DFT results

* AlInAs<sub>2</sub>(001) [zincblende (100)]/NdS<sub>2</sub>(100): r2SCAN+rVV10 work of separation 0.96 J/m², shortest distance across 2.79 Å, interface dipole -0.26 eV
* Al2 In1 O6 Sc1 in P-3m1: DD-RSH-CAM with spin-orbit coupling calculated band gap 5.98 eV
* Ba1 O3 Si1 in R-3m, conduction electrons: r2SCAN with spin–orbit coupling highest power factor over relaxation time (300 K) 2.9 ×10¹⁰ W/(m K² s), highest power factor over relaxation time (600 K) 8.2 ×10¹⁰ W/(m K² s), highest power factor over relaxation time (900 K) 15 ×10¹⁰ W/(m K² s)
* Ca3 In1 Na3 P4 in P6<sub>3</sub>mc: r²SCAN elastic constant (C11) 64.5 GPa, elastic constant (C12) 39.0 GPa, elastic constant (C13) 18.8 GPa, elastic constant (C33) 85.7 GPa, elastic constant (C44) 17.6 GPa
* Br6 Cs1 Mg1 U1 in P-31c: r2SCAN+U other spins edge below the valence band top 2.47 eV, other spins edge above the conduction band bottom 0.23 eV
* Cr2Rh in Fd-3m: rev-vdW-DF2 formation energy -0.04 eV per atom
* Au4 Ga1 Sb2 Sn1 in I4/mmm: r²SCAN electrons per atom (filled shells, Sn 5s) 1.7, band centre from the Fermi level (filled shells, Sn 5s) -7.04 eV, electrons per atom (filled shells, Sn 5p) 2.5, band centre from the Fermi level (filled shells, Sn 5p) -3.34 eV, electrons per atom (filled shells, Sb 5s) 1.8, band centre from the Fermi level (filled shells, Sb 5s) -9.33 eV
* Ba1 Ge1 O4 Sr1 in P2<sub>1</sub>2<sub>1</sub>2<sub>1</sub>: r²SCAN shear modulus 43.7 GPa, Young's modulus 111 GPa, Poisson ratio 0.27, density 5.47 g/cm³, hydrostatic bulk modulus 79.3 GPa, universal anisotropy index 0.16
* triclinic C₇H₈AgN₃O₄ in P1̄: HSE calculated band gap 2.52 eV
* Cu1 La2 Ni4 Sn3 in P-4m2: r²SCAN unscreened plasma energy of free electrons 3.75 eV, least unscreened plasma energy over polarisations 2.85 eV, lowest plasmon 13.20 eV, plasmonic quality −ε1/ε2 at 633 nm 0.26, sunlight absorbed by an opaque piece 44 %, daylight through a 10 nm film 36 %
* Cu1 Ge2 Y1 Zn1 in I-4m2: r²SCAN states at the Fermi level 0.48 per eV per atom
* Cl8 Li3 Mn2 in C2/m: r2SCAN+U plasma frequency 1.02 eV, rms Fermi velocity 1.32 ×10⁵ m/s, resistivity times mean free path 68.0 ×10⁻¹⁶ Ω m², lowest plasma frequency 0.72 eV, highest plasma frequency 1.29 eV, resistivity times mean free path along best axis 44.8 ×10⁻¹⁶ Ω m²
* OsAl<sub>2</sub>(001)/6H SiC(10-10): r2SCAN+rVV10 work of separation 3.30 J/m², shortest distance across 1.99 Å, interface dipole -1.24 eV
* HfVW in Imma, (001) surface: r²SCAN surface energy 2.66 J/m²
* Hf2 Se3 Te1 in P-3m1: r2SCAN+rVV10 exfoliation energy 18.2 meV/Å², exfoliation energy 76 meV/atom, layer ionisation energy 5.43 eV, layer electron affinity 5.05 eV
* YInSi in Cmcm: r²SCAN elastic constant (C44) 7.3 GPa, elastic constant (C55) 62.6 GPa, elastic constant (C66) 12.1 GPa
* N2 Sb1 U2 in I4/mmm: r²SCAN magnetisation 0.37 T, spin polarisation at Fermi level 98 %
* F2 Sr2 Te1 in I4/mmm: G0W0 from r2SCAN (with r2SCAN's spin-orbit coupling added) calculated least direct gap by G0W0 with spin-orbit coupling 4.30 eV, calculated excess of the least direct gap over the band gap by G0W0 with spin-orbit coupling 0.17 eV
* (2 3 0) Os1 P3 Ru2 Ti3 surface in Pnma: r2SCAN+rVV10 surface energy 2.27 J/m²
* Sn4Ge5Si7 in Cm, neutral Ge interstitial, 32-atom cell: HSE density of states within about 0.4 eV of the Fermi level 0.195 states/eV per atom
* CrOCl in Pmmn: r2SCAN+U+rVV10 magnetic moment 1.00 μB per atom
* Mn3 O6 W1 in R-3: HSE volume 11.9 Å³ per atom; vs expt.: volume 11.96 Å³/atom (diffraction)
* beta-V<sub>3</sub>S: r²SCAN highest mode slope 3.6 cm-1/GPa, highest mode Gruneisen parameter 1.68, least Gruneisen parameter of modes from 50 cm-1 1.0, bulk modulus 214 GPa
* La1 Ni2 Zn1 in R-3m: r²SCAN (remark: metallic, and in good metals electrons carry most of the heat) bulk over shear modulus 2.56, longitudinal sound speed 4.21 km/s, transverse sound speed 2.14 km/s, mean sound speed 2.39 km/s, Debye temperature 272 K, minimum lattice thermal conductivity 0.69 W/(m K)